Computed values

When V4W3Fe (P4/mmm) is calculated with r²SCAN, the volume is 14.0 Å^3/atom.

We ran r2SCAN+rVV10 on C6H6CuN5 (Pmmn) and found that its volume is 11.5 Å^3/atom. Measurements on C6H6CuN5 (Pmmn) find a volume of 12.19 Å³/atom (100 K, diffraction).

We ran PET-OMAD-S (machine-learned potential) on Ti6ZnAl (Pm-3) and found that its volume is 15.7 Å^3/atom.

When MoP2 (Cmc21) (uniaxial [100] strain of -0.75%) is calculated with PET-OMAD-S (machine-learned potential), the volume is 14.3 Å^3/atom.

We ran GGA-PBEsol on Zr3VC2N2 (P-6m2) and found that its volume is 11.2 Å^3/atom.

When Sc2CH2 (P-3m1) is calculated with r²SCAN, the volume is 10.8 Å^3/atom.

We ran GGA-PBEsol on Sn2Pb3Si3 (Amm2) and found that its volume is 30.9 Å^3/atom.

When Ca2Pd3SnGe4 (P-4m2) is calculated with r²SCAN, the volume is 19.7 Å^3/atom.

When Mn4Sb3As (P-6m2) is calculated with r²SCAN, the volume is 20.6 Å^3/atom.

When Ni2Ga3Ge (Pnma) is calculated with r²SCAN, the volume is 14.8 Å^3/atom.

When Y2Au5Zn3 (Cmc21) is calculated with r²SCAN, the volume is 19.0 Å^3/atom.

We ran r2SCAN+rVV10 on CsC3N3Se3 (C2/c) and found that its volume is 22.6 Å^3/atom.

When Pd9Ag2Au (P4/mmm) is calculated with r²SCAN, the volume is 15.5 Å^3/atom.

When BaMnNiP2 (I-4m2) is calculated with r²SCAN, the volume is 19.4 Å^3/atom.

When PbTe (P63/mmc) is calculated with rev-vdW-DF2, the volume is 36.6 Å^3/atom. When PbTe (Fm-3m) is measured, the volume is 33.90 Å³/atom (diffraction).

When Cs4AgBr3 (Cmmm) is calculated with r2SCAN+rVV10, the volume is 48.2 Å^3/atom.